DFT results

crystal & space group & system & theory & remark & top zone-centre optical mode [cm-1] & measured \\
\hline
lanthanum nickel gallium germanide (La2NiGa4Ge2) & I4/mmm, #139 & - & MACE-MPA-0 (machine-learned potential) & without LO-TO splitting & 209 & - \\
Be4 K1 Li2 Na1 P4 & C2/m, #12 & - & DFT-r2SCAN & without LO-TO splitting & 675 & - \\
F7 In3 Se1 & P3m1, #156 & - & r2SCAN+rVV10 & without LO-TO splitting & 459 & - \\
SrZnAsO & P-3m1 & - & DFT-r2SCAN & without LO-TO splitting & 427 & - \\
AgZn3(CO3)4 & C2 & - & DFT-r2SCAN & without LO-TO splitting & 1507 & - \\
WSi3C4 & Amm2 & -4.5% biaxial strain in the (001) plane, other dimensions held & MACE-MPA-0 (machine-learned potential) & without LO-TO splitting & 800 & - \\
hcp aluminum & P63/mmc, #194 & -0.8% uniaxial strain along [0001] & vdW-DF2 & without LO-TO splitting & 279 & - \\
NiWO4 (nickel(II) tungstate) & C2/m, #12 & - & r2SCAN+U & without LO-TO splitting & 1013 & NiWO4 (monoclinic wolframite, P2/c): highest zone-centre phonon = 892 cm⁻¹ (single crystal, 300 K, polarized Raman scattering) \\
Cl1 F1 Hf2 Mg6 N6 & Fm-3m, #225 & - & DFT-r2SCAN & without LO-TO splitting & 736 & - \\
SmVO4 (samarium vanadate) & I41/a, #88 & - & DFT-r2SCAN & without LO-TO splitting & 852 & SmVO4 (I41/amd): highest zone-centre phonon = 877 cm⁻¹ (Raman) \\
F4 H2 K1 Rb1 & I422, #97 & - & DFT-HSE06 & without LO-TO splitting & 1381 & - \\
zinc mercury selenide (ZnHgSe2) & Cm, #8 & - & MACE-MPA-0 (machine-learned potential) & without LO-TO splitting & 192 & - \\
InSb3SeTe5 & Pm & - & rVV10 & without LO-TO splitting & 160 & - \\
C1 N2 Ta1 W2 & Cm, #8 & - & DFT-PBEsol & without LO-TO splitting & 684 & - \\
intermetallic TiAg2 & I4/mmm, #139 & - & PET-OMat-S (machine-learned potential) & without LO-TO splitting & 211 & - \\
cesium calcium oxide (Cs2CaO2) & P-3m1, #164 & - & DFT-r2SCAN & without LO-TO splitting & 412 & - \\